First-principles data

When Ag$_{2}$HgSiTe$_{3}$Se (Cm) is calculated with r²SCAN+rVV10, the single-crystal elastic constant C11 is 45.0 GPa, the single-crystal elastic constant C12 is 29.8 GPa, the single-crystal elastic constant C13 is 36.4 GPa, the single-crystal elastic constant C22 is 62.1 GPa, the single-crystal elastic constant C23 is 30.4 GPa and the single-crystal elastic constant C33 is 45.8 GPa.

We ran r²SCAN+rVV10 with HSE06 band edges on Pm-3m NdHg(110) on F-43m ScAuSn(110) (remark: this method failed a lab check: a barrier's change between two metals on one substrate; 4f levels left out) and found that its Schottky barrier height for electrons is 0.30 eV and its Schottky barrier height for holes is -0.15 eV.

When C$_{16}$H$_{18}$Se$_{2}$ (P-1) is calculated with r²SCAN+rVV10, the effective electron mass at 3° to the [10−1] direction is 0.51 m0, the effective electron mass at 19° to the [101] direction is 7.5 m0 and the m$_{e}$* at 3° from b is 19 m0.

When Zn$_{3}$BeTe$_{4}$ (P-43m) is calculated with r2SCAN, the G-modulus is 28 GPa and the Young's modulus is 72 GPa.

When Sc2MgIr4Al (P4/mmm) is calculated with r2SCAN, the real permittivity ε′ at 633 nm is -7.2 and the ε$_{2}$ at 633 nm is 22.

When Ti$_{6}$ZnSb (Pm-3) is calculated with r²SCAN+rVV10, the G-modulus is 63 GPa and the Young's modulus is 160 GPa.

We ran r2SCAN on La2ScAu3Al4 (P-4m2) and found that its density of electronic states at ε$_{F}$ is 0.65 per eV per atom.

When CuZn$_{2}$AlTe$_{4}$ (I-42m) is calculated with r2SCAN, the ordinary index of refraction n$_{o}$ (E ⊥ c) is 2.870 and the n (E ∥ c) is 2.864.

When ordered Cd$_{0.2}$Hg$_{0.8}$Se$_{0.4}$Te$_{0.6}$ (I-4m2) is calculated with PBEsol, the lowest zone-center optical phonon frequency (negative if imaginary) is 17.89 cm-1.

When beta-tantalum oxynitride is calculated with r2SCAN, the Fröhlich effective mass for holes is 1.9 m0 and the electron Fröhlich mass is 0.95 m0.

We ran r²SCAN+U on Ca4Mn3AlO10 (Pm) and found that its 3d orbital population per Mn atom (occupied states) is 4.9, its DOS-weighted average of E − E$_{VBM}$ over occupied Mn 3d states is -3.86 eV, its 3p orbital population per Al atom (occupied states) is 0.7, its DOS-weighted average of E − E$_{VBM}$ over occupied Al 3p states is -3.87 eV, its 2p orbital population per O atom (occupied states) is 5.2 and its DOS-weighted average of E − E$_{VBM}$ over occupied O 2p states is -3.09 eV.

We ran r2SCAN on Na$_{2}$Mg(PO$_{4}$)F (Pbcn) and found that its V/N is 11 Å^3/atom. In the lab, it shows a volume of 11.78 Å³/atom (diffraction).